DFT results

Compound  Symmetry  Case  Functional  Remark  Result  experimental value
Na3TaSe3S  Cm  -  PET-OMAD-S (machine-learned potential)  -  lowest optical phonon at the zone centre (negative if imaginary) 23.67 cm⁻¹  -
Pd₂CaAs  No. 62  -  r²SCAN  -  mean interband ε2 from 800 to 2500 nm 20  -
silver metaborate  No. 9  -  r²SCAN  -  switching barrier upper bound 69.9 meV/atom; polar well depth upper bound 69.9 meV/atom; ideal switching field upper bound 170 MV/cm; non-polar reference's energy above the crystal 69.9 meV/atom  -
SnPd₂Ti  No. 123  -  vdW-DF-cx  -  volume 16.9 Å³/atom  -
C₁₃H₉Cl₂N₅OS₂  No. 2  -  r2SCAN+rVV10  -  energy above hull 358 meV/atom; cohesive energy 4.90 eV/atom; density 1.70 g/cm³  -
AgSr₂LiO₄  No. 123  -  r²SCAN  -  energy above hull 0.0 meV/atom; cohesive energy 4.43 eV/atom; density 5.31 g/cm³  -
Ga₃Fe₅O₁₂  No. 8  -  r2SCAN+U  -  bulk modulus 170 GPa  -
Ca₄LiB₃N₆  No. 229  -  r²SCAN  -  volume 12.7 Å³/atom  volume = 12.86 Å³/atom (diffraction)
zinc orthosilicate phase II  -  -  r²SCAN  -  highest mode slope 6.0 cm-1/GPa; highest mode Gruneisen parameter 0.96; least Gruneisen parameter of modes from 50 cm-1 -2.5; bulk modulus 150 GPa  -
HfO2  Pca21  Si on Hf's site next to Sr on Hf's site  HSE06  the host may rearrange around Si_Hf–Sr_Hf(0)  metastable transition level above valence band (0/-1) 1.89 eV; metastable transition level below conduction band (0/-1) 4.20 eV  -
CuMn2(PO4)3  P-1  -  r2SCAN+U shifted to the HSE06 gap  -  refractive index at 589 nm (at 44° from b) 2.02; refractive index at 589 nm (at 11° from c) 2.10; refractive index at 589 nm (at 30° from a) 2.14  -
CoKAsO₄  No. 148  -  r2SCAN+U shifted to the HSE06 gap  -  refractive index at long wavelengths 1.71; electronic permittivity 2.91; refractive index at 589 nm 1.73; birefringence at long wavelengths 0.017; birefringence at 589 nm 0.021; Abbe number 38  -